First-principles data

1. rubidium hexafluoroarsenate (R-3): r²SCAN specific isochoric heat capacity c_v at T = 298 K 0.577 J g⁻¹ K⁻¹
2. (NH4)2Ni(H2P2O7)2·2H2O (P-1): r2SCAN+U+rVV10 computed bandgap energy 4.99 eV
3. karrooite (magnesium dititanate) (Cmcm), under biaxial strain of -1.6% in the (010) plane: rigid-ion Morse (force field) ΔE vs. the undeformed cell 6.456 meV per atom, avg. in-plane stress (+ = tension) -5.652 GPa
4. La3YRu2 (C2/m): r²SCAN La 5d orbital occupancy per atom 2.2, occupied La 5d band centre relative to E_F -1.77 eV, La 4f orbital occupancy per atom 0.2, occupied La 4f band centre relative to E_F -1.72 eV, Y 4d orbital occupancy per atom 1.8, occupied Y 4d band centre relative to E_F -1.58 eV
5. magnesium zinc selenide MgZnSe2 (Pmn21): r2SCAN and r2SCAN+rVV10 ε(0) 7.9
6. calcium zinc silicide Ca2Zn6Si3 (P31m): GGA-PBEsol near-Fermi-level density of states (DOS, window half-width ≈ 0.4 eV) 0.239 states/eV per atom
7. Ca2CuZn2P3 (P63/mmc), neutral Cu vacancy, Cu-rich: r²SCAN defect formation energy (no ionic relaxation) 0.51 eV
8. F-43m CdTe (100) with a P41212 SiO2 (100) overlayer: r2SCAN+rVV10 with HSE06 band edges valence-band edge of the film above that of the substrate -4.05 eV, conduction-band edge of the film above that of the substrate 2.22 eV; vs experiment: the interface of SiO2 with CdTe: valence band offset 4.7 eV (CdTe's edge is the higher, (111) face)
9. C36H24N6O8S4Zn2 (P-1): r2SCAN+rVV10 average Bader volume per N atom 15.5 Å^3, average Bader volume per H atom 6.9 Å^3, average Bader volume per Zn atom 9.4 Å^3, average Bader volume per C atom 9.5 Å^3, average Bader volume per O atom 15.9 Å^3, average Bader volume per S atom 25.1 Å^3
10. HgMg4Se4Te (Imm2): PET-OMAD-S (machine-learned potential) mean atomic volume 28.0 Å³/atom
11. CoRu2Pd3 (R32): PBEsol+DMFT highest long-lived on-site d-electron moment in the paramagnetic (PM) phase 1.267 Bohr magnetons, maximum short-time (τ = 0) d-shell moment 1.794 Bohr magnetons, ratio of the quasiparticle effective mass to the band mass 2.088
12. zinc manganese vanadium nitride Zn3MnVN4 (P1): r²SCAN density 5.68 g/cc, energy relative to competing phases 66 meV per atom, cohesive energy (E_coh) 3.96 eV/atom, N(E_F) 0.09 per eV per atom
13. Ga5AlN2Sb4 (P3m1): MVS near-Fermi-level density of states (DOS, window half-width ≈ 0.4 eV) 0.100 states/eV per atom
14. cerium hafnium oxide CeHf3O8 (P1), p-type conduction: HSE06 + spin-orbit coupling Seebeck coefficient at 900 K and a carrier concentration of 1e+18 cm⁻³ 820 uV/K, Seebeck coefficient at 900 K and a carrier concentration of 1e+19 cm⁻³ 622 uV/K, Seebeck coefficient at 900 K and a carrier concentration of 1e+20 cm⁻³ 424 uV/K, Seebeck coefficient at 900 K and a carrier concentration of 1e+21 cm⁻³ 234 uV/K
15. Cs2ZnSiS4 (Fddd): r2SCAN+rVV10 E(VB) − E(VB−1) 0.03 eV
16. platinum titanium selenide PtTiSe4 (P2/m): r2SCAN+rVV10 shifted to the HSE06 gap refractive index at 589 nm in a direction 35° from the a axis 3.03, refractive index at 589 nm for light polarized along b 3.74, refractive index at 589 nm at 34° to the c axis 3.90
17. La15GdO24 (C2): r²SCAN EFG tensor eigenvalue V_zz for Gd -10.6 ×10²¹ V/m², η of the EFG at Gd 0.14, Gd NQCC (absolute value) 327 MHz, highest ν_NQR(Gd) 164 MHz
18. indium monotelluride (C2/m): r2SCAN+rVV10 m_e* at 5° from c 0.28 m0, m_e* perpendicular to that axis 0.15 m0
19. In5GaP4Sb2 (P3m1): GGA-PBEsol minimum optical phonon frequency ω_min at the Γ point (imaginary modes negative) 24.20 cm⁻¹, κ_l,avg (300 K) 6.499 W/m·K, lattice thermal conductivity perpendicular to the c axis at 300 K 7.750 W/m·K, average lattice thermal conductivity of the isotopically pure crystal at 300 K 6.523 W/m·K
20. nickel aluminum zirconium nitride Ni2AlZr2N5 (P-1): r²SCAN computed E_g (direct) 1.57 eV
21. barium arsenide (P-3m1): r2SCAN+rVV10 Ba 5p orbital occupancy per atom 6.0, occupied Ba 5p band centre relative to the VBM -13.52 eV, As 4s orbital occupancy per atom 1.8, occupied As 4s band centre relative to the VBM -9.06 eV, As 4p orbital occupancy per atom 5.0, occupied As 4p band centre relative to the VBM -1.13 eV
22. Hf0.68Al0.32O1.455N0.257 glass: r2SCAN with HSE06's shift (remark: a learned potential made the glass) computed optical band gap E_g from the Tauc plot 4.242 eV, n (λ = 633 nm) 2.091
23. CaFeOSe (Pnma), temperature: 300: HSE06 (remark: without scattering by spins) κ_L along the highest-κ_L direction (BTE, HSE06, 300 K) 6.12 W/m·K, isotopically pure mean κ_L at 300 K (HSE06, BTE) 5.59 W/m·K, lattice thermal conductivity κ_a at 300 K (Boltzmann transport, HSE06 hybrid functional) 6.03 W/m·K, phononic thermal conductivity κ_ph parallel to the crystallographic b axis at 300 K from the BTE at the HSE06 level 6.12 W/m·K, κ_L,c (300 K, BTE, HSE06) 4.42 W/m·K
24. hafnium germanide Hf2Ge (P-62m): r²SCAN stiffness matrix element C11 257 GPa, stiffness matrix element C12 82.8 GPa, stiffness matrix element C13 96.6 GPa, stiffness matrix element C33 202 GPa, stiffness matrix element C44 98.9 GPa
25. gold gallium antimonide Au2Ga2Sb (P63/mmc): r2SCAN+SOC near-Fermi-level density of states (DOS, window half-width ≈ 0.4 eV) 0.342 states/eV per atom
26. Na2Tm2B2TeO10 (P21/c), absolute temperature 600 K: r²SCAN lattice contribution to the thermal conductivity along a within one grain of size 100 nm 1.4 W/m·K, lattice thermal conductivity κ_L of an individual 100 nm crystallite along the b axis 1.5 W/m·K, lattice thermal conductivity along the c axis within a single 100 nm grain 2.1 W/m·K
27. calcium aluminum fluoride CaAlF6 (Fm-3m): LDA near-Fermi-level density of states (DOS, window half-width ≈ 0.2 eV) 1.279 states/eV per atom
28. BaAgIn2 (R3m): r²SCAN average Bader volume per Ba atom 32.4 Å^3, average Bader volume per Ag atom 26.8 Å^3, average Bader volume per In atom 32.8 Å^3
29. Ba2Se2S (Cmc21): GGA-PBEsol (remark: doubtful) directional harmonic mean hole mass ⟨1/m_h*⟩⁻¹ 0.496 m0
30. cubic zinc telluride, under +2.25% shear between [110] and [001]: GGA-PBEsol minimum optical phonon frequency ω_min at the Γ point (imaginary modes negative) 179.9 cm⁻¹, κ_l,avg (300 K) 22.58 W/m·K, average lattice thermal conductivity of the isotopically pure crystal at 300 K 23.86 W/m·K; vs experiment: unstrained ZnTe (F-43m): thermal conductivity 13.21 W/(m K) (295 K, photopyroelectric diffusivity and effusivity)
31. Mg-Zr-Ir-Al compound MgZrIrAl (F-43m): LDA bulk modulus B 158 GPa
32. TiNbO4 (Cm): r2SCAN+U Curie-Weiss temperature θ_CW -22 K